When BeZn2S2Se (P3m1) (-1.5% biaxial strain in the (0001) plane) is calculated with HSE06@PBE, the calculated energy gap is 3.05 eV. We ran r2SCAN+D4 on LiAlSe2 (Pna21) and found that its magnetic moment per atom is 0.00 μB per atom. When Au (Fm-3m) is calculated with DFT (PBEsol), the average DOS within approximately ±0.2 eV of the Fermi level is 0.284 states/eV per atom, the average band velocity magnitude at EF is 13.34 10⁵ m/s, the free-carrier plasma energy averaged over all directions is 8.938 eV and the orientation-averaged ρλ product is 8.348 10⁻¹⁶ Ω m². Experimentally, Au (Fm-3m) has a plasma energy of 8.45 eV (Drude fit to optical data). We ran DFT (r2SCAN) on RaSrHfO4 (radium strontium hafnium oxide) (C2/m) and found that its magnetic moment per atom is 0.00 μB per atom.